Computed values

crystal	symmetry	case	theory	remark	result	measured
TaFeSi	Pnma, no. 62	-	r2SCAN meta-GGA	-	bulk elastic modulus 196 GPa	-
InAs	-	I(As)	HSE06 hybrid DFT	further charges may be stable	ε(+1/+2) − Ev 0.41 eV; Ec − ε(+1/+2) 0.01 eV; ε(0/+1) − Ev 0.43 eV; donor ionization energy (0/+1) 0.00 eV	-
HgAsP	C2, no. 5	-	DFT (PBEsol)	-	density of states within about 0.2 eV of the Fermi energy 0.309 states/eV per atom	-
NaRhSe₂	R3̄m, no. 166	-	MACE-MPA-0 (machine-learned potential)	-	elastic modulus C44 15.84 GPa; Poisson's ratio νH in the Hill approximation 0.288; vL (polycrystal) 3.546 km/s; isotropic aggregate VS 1.936 km/s; θD from the mean sound velocity 232.5 K	-
Zn₂CoV₂O₈	Cmce, no. 64	-	r2SCAN+U	-	bulk elastic modulus 133 GPa	-
MnCo4Ni8	C2/m	-	r2SCAN meta-GGA	-	minimum interatomic distance 2.436 Å	-
ScNi5 on ZnO(0001)	-	-	r2SCAN with HSE06 band edges	this method failed its lab check	Ec − EF at the interface -0.96 eV; EF − Ev at the interface 3.45 eV	-
Mn₆O₅F₇	C2, no. 5	-	r2SCAN+U	-	elastic constant C46 9.9 GPa	-
Bi2ZnCrO6	P1	-	r2SCAN+U	-	magnitude of the Cr quadrupole coupling constant 26.6 MHz; highest nuclear quadrupole resonance frequency of chromium 14.1 MHz	-
CdPbSe2	Pmc21	-	r2SCAN meta-GGA	without LO-TO splitting	ω_max(Γ) 190 1/cm	-
W₆Mn₁₁C₅	C2/m, no. 12	-	DFT (PBE)	-	total magnetic moment per atom 0.09 μB per atom	-
Sc5Pd2	Ibam	-	r2SCAN meta-GGA	-	ΔHf -0.52 eV per atom	-
GeS(001) on top of Ge(111)	-	-	r2SCAN+rVV10	-	work of separation (WoS) 0.75 J/m²; shortest interatomic distance across the interface 2.47 Å; interface dipole potential -0.57 eV	-
Mg₂HfNbN₄	P2/m, no. 10	-	r2SCAN meta-GGA	-	ΔHf -1.42 eV per atom	-
CuGa₂AsTe₂	I4̄m2, no. 119	Te(As), under the most favorable growth conditions for the defect	r2SCAN+rVV10 with HSE06 band edges	-	defect formation enthalpy with the Fermi energy at midgap 0.61 eV	-
Cu₂HfTe₂S	C2/m, no. 12	V(Te), on the 4i (0.07, 0, 0.79) site	r2SCAN with HSE06 band edges	further charges may be stable	ε(0/+1) − Ev 0.00 eV; donor ionization energy (0/+1) 0.40 eV	-
BaMg5As4	P-3m1	Ba on Mg's site, site 1b at 0 0 0.5, in the growth that favours it most	r2SCAN with HSE06 band edges	-	defect formation enthalpy with the Fermi energy at midgap 0.94 eV	-
SrPtO₃	R3̄, no. 148	-	r2SCAN meta-GGA	-	ΔHf -1.62 eV per atom	-
CsGeSbI₆	P312, no. 149	1 GPa	MGGAC	-	computed minimum direct energy gap 2.923 eV	-
CdSb-type ZnSb	-	-	MS2	-	cell length a 6.140 Å; unit cell dimension b 7.663 Å; c lattice constant 8.054 Å	a = 6.162 Å (orthorhombic ZnSb, single crystal, 9 K, single-crystal XRD, on the paper's own axes)
Sr2Fe2Si2C	C2/m	-	r2SCAN meta-GGA	-	average QTAIM charge of Sr 1.37 e; average QTAIM charge of Fe -0.13 e; average QTAIM charge of Si -0.64 e; average QTAIM charge of C -1.22 e	-
KNaCuSi₄O₁₀	P1̄, no. 2	-	r2SCAN meta-GGA	-	shear elastic modulus 30.4 GPa; Young's modulus 75.6 GPa; Poisson's ratio 0.24; calculated density 2.90 g/cc; bulk modulus B 35.9 GPa; universal elastic anisotropy (AU) 2.6	density = 2.75 g/cm³ (litidionite, triclinic)
Mn₂ZnN	Cmcm, no. 63	-	r2SCAN meta-GGA	-	magnitude of the Zn quadrupole coupling constant 14.6 MHz; highest nuclear quadrupole resonance frequency of zinc 4.39 MHz; electric field gradient Vzz at N 1.24 ×10²¹ V/m²; N quadrupolar asymmetry parameter ηQ 0.10; magnitude of the N quadrupole coupling constant 0.613 MHz; highest nuclear quadrupole resonance frequency of nitrogen 0.475 MHz	-
a-Te₅₅Sb₃₂Ge₁₃	-	-	r2SCAN+rVV10	a learned potential made the glass; its conductivities tend to be high	Cahill–Pohl κ_min at 300 K 0.24 W/(m K); Cahill minimum lattice thermal conductivity κ_min at high temperature 0.25 W/(m K); longitudinal acoustic (LA) sound velocity vLA 2.27 km/s; transverse sound velocity vt 1.20 km/s	-
YLuO₃/SrZrₓTi₁₋ₓO₃ (x = 0.25) heterojunction on YLuO₃(001)	-	-	a dielectric-dependent hybrid+SOC	-	ΔEv (first layer relative to the second layer) 0.291 eV; computed band gap of the first layer 6.357 eV; computed band gap of the second layer 3.650 eV	-
amorphous Hf78La14Si8 oxide	-	-	r2SCAN+rVV10	a learned potential made the glass	dielectric constant (electronic part) 4.09; static relative permittivity 19.8	-
Sr2TiMoO6	C2/m	-	HSE06 hybrid DFT	-	computed min. direct gap 0.78 eV	-
LaScF₆	Fm3̄m, no. 225	-	r2SCAN meta-GGA	-	energy above the hull (EAH) 98 meV/atom; cohesive energy (E_coh) 5.94 eV per atom; calculated density 3.00 g/cc	-
NiPt₂	Pnma, no. 62	-	r2SCAN meta-GGA	-	N(EF) 0.65 per eV per atom	-
cubic BAs	F-43m	-	HSE06 hybrid DFT	-	ΔHf -0.11 eV per atom	-
K₃AuO₂	Ibam, no. 72	-	r2SCAN meta-GGA	-	calculated density 4.70 g/cc; formation energy with respect to competing phases 47 meV/atom; cohesive energy (E_coh) 3.06 eV per atom	-
CaYMgZn	P4mm	-	r2SCAN meta-GGA	-	elastic constant C11 61.3 GPa; elastic constant C12 26.2 GPa; elastic constant C13 35.5 GPa; elastic constant C33 40.8 GPa; elastic constant C44 36.7 GPa; elastic constant C66 33.7 GPa	-